Formula	Space group	System	expt.	Theory	Remark	Result
LuVPO	Pmma	-	-	DFT (r2SCAN)	-	formation energy from the elements -1.94 eV per atom
Ba₂Au₂BiAs	P-6m2	-	-	r2SCAN+rVV10	-	opaque-surface solar absorptance α_sol 57 %; visible light transmittance of a 10 nm film 27 %; hyperbolic window width 0.08 eV; mean interband ε″ (800–2500 nm) 8.6
Mg2SnGeP4	I-4	-	-	DFT (r2SCAN)	-	effective mass of conduction electrons within the a–b plane 0.63 m0; electron m* (∥ c) 0.47 m0
CsBeBrCl₂	Cc	-	-	MS2	doubtful: it includes the strain energy of another functional's geometry	formation energy from the elements -1.74 eV per atom
silver indium selenide	R-3m	-	-	DFT (r2SCAN)	-	volume-normalized absorption cross section of a small nanosphere in water (400–700 nm) 3.6 μm²/μm³; volume-normalized absorption cross section of a small nanosphere in water (700–1350 nm) 0.85 μm²/μm³
LaYNi₂P₂	P-3m1	-	-	DFT (r2SCAN)	-	imaginary part of the interband dielectric function at 3 eV 9.3; imaginary part of the interband dielectric function at 5 eV 7.2
thortveitite-type magnesium pyroarsenate	-	(111) face, O termination above O and Mg	-	DFT (r2SCAN)	-	occupied surface-state level above the bulk VBM 0.24 eV; offset of the empty surface band minimum below the bulk CBM 0.38 eV; mean tensile surface stress (τ11 + τ22)/2 1.2 N/m
Mg2Ge	P4/nmm	-	Mg2Ge (Fm-3m): Debye temperature = 492 K (from elastic constants measured by sound velocities at 80-300 K)	DFT (PBEsol)	-	vt (polycrystal) 3.026 km/s; Debye temperature from elastic wave velocities 367.5 K
ordered CdSe₀.₇₅Te₀.₂₅	Pm	-	-	DFT (r2SCAN)	-	length of lattice vector a 7.204 angstrom; lattice parameter b 4.416 angstrom; c-axis lattice parameter 7.639 angstrom
ceria (CeO₂)	-	-3% biaxial strain in the (110) plane	unstrained CeO2 (fluorite, Fm-3m): smallest direct gap = 3.37 eV (powder, diffuse reflectance)	hybrid DFT (HSE06)	-	computed Eg (direct) 3.735 eV
ordered Ge₀.₅Si₀.₅O₂	Cmmm	at 8 GPa	-	hybrid DFT (HSE06)	-	computed Eg (direct) 5.665 eV
tetragonal strontium molybdate	-	at 300 K	thermal conductivity = 4.2 W/(m K) (in the basal plane, 300 K), thermal conductivity = 4.16 W/(m K) (along c, 295 K, quoted from Flournoy and Brixner 1965)	DFT (r2SCAN)	-	phononic part of the thermal conductivity for heat flow along the crystallographic a axis 3.9 W/mK; lattice thermal conductivity along the b axis 3.9 W/mK; κL along c 3.3 W/mK